At the PBE level, Cd3SeTe2 (I-4m2) shows a reciprocal of the direction-averaged inverse hole effective mass of 0.120 m_0.

At the PBE level, LaIrB (P21/c) shows an E_f of -0.68 eV atom⁻¹.

At the Tersoff (force field) level, zinc-blende GaAs (F-43m) (+4.5% biaxial strain in the (001) plane) shows a strain energy Es of 34.14 meV atom⁻¹ and a mean in-plane stress (negative in compression) of 5.024 GPa.

At the r2SCAN+U+rVV10 level, MnSbF8 (C2/c) shows a maximum local moment m_max of 3.26 μB, a net magnetization of 0.00 T and a FM stabilisation energy against the most favourable competing order of -10 meV per magnetic atom.

According to HSE06, KZnBi (P63/mmc) has a calculated band gap Eg of 0.00 eV.

According to HSE06, NaPbLaSe3 (Cmcm) has a calculated direct band gap of 1.71 eV, a calculated band gap including spin-orbit coupling of 1.18 eV, a density of 5.82 g cm⁻³ and a ΔE vs. competing phases of 9 meV atom⁻¹.

At the r2SCAN level, Sc3Zr3BeP2 (P-62m) shows a mean atomic volume of 18.9 Å³ per atom.

According to PBEsol+D3(BJ), an ultrathin sheet of Bi2S3 (bilayer, 180° twist, S on top of Bi) has an interlayer binding energy Eb of the two sheets of 0.627 J m⁻².

At the r2SCAN level, Cs2GaAlH4 (Pmc21) shows a mean atomic volume of 23.1 Å³ per atom.

At the HSE06 level, 1T-ZrS2 shows a calculated direct band gap of 2.38 eV.

At the r2SCAN+rVV10 level, LaYON (R3m) shows a mean atomic volume of 15.7 Å³ per atom.

According to LDA, In2AlPAs2 (I-4m2) has an E_f of -0.29 eV atom⁻¹.

At the r2SCAN level, Ba3MgTa2O9 (P-3m1) shows a calculated direct band gap of 4.07 eV.

According to r2SCAN+rVV10, VO(AsO4) (P4/n) has an E_f of -1.90 eV atom⁻¹.

At the r2SCAN level, HfTi2Ru3 (P4/mmm) shows an electrical resistivity at 300 K of 6.2 μΩ·cm.

According to r2SCAN, Mn3Fe2B2 (C2/c) has a density of 6.83 g cm⁻³, a ΔE vs. competing phases of 109 meV atom⁻¹, an E_coh of 4.64 eV atom⁻¹ and an electronic density of states at the Fermi level N(EF) of 0.46 per eV per atom.

At the r2SCAN level, MgTaON (P63mc) shows a density of 9.68 g cm⁻³ and an E_coh of 6.27 eV atom⁻¹.

At the r2SCAN level, Mg6SbPN2 (I4/mmm) shows a static εr of 32.0.

At the PBE level, a neutral Sn vacancy defect in Mg2SnGeO6 (R3) (40-atom simulation cell) shows an average displacement of first-nearest-neighbor atoms away from the defect site of 0.192 angstrom and a maximum host-atom displacement of 0.324 angstrom.

At the r2SCAN level, LiEu3N2 (P-3m1) shows a calculated band gap Eg of 0.00 eV.

At the PBEsol level, K3AuO (Pm-3m) (-1% (001) biaxial strain) shows a mean atomic volume of 27.6 Å³ per atom. In experiments on unstrained K3AuO (Pm-3m), the volume is 28.78 Å³/atom (diffraction).

According to r2SCAN, SrInGaP2 (P63mc) has a density of 4.55 g cm⁻³, a ΔE vs. competing phases of 26 meV atom⁻¹ and an E_coh of 3.53 eV atom⁻¹.

According to HSE06, Cs3Ca2MgBi3 (Cmme) has a calculated direct band gap of 1.55 eV.

At the r2SCAN+rVV10 level, Ca2InN (Cmcm) shows a solar absorptivity of a planar surface of 52 %, a −ε′/ε″ (633 nm) of 0.00 and an optical reflectivity at a wavelength of 633 nm of 47 %.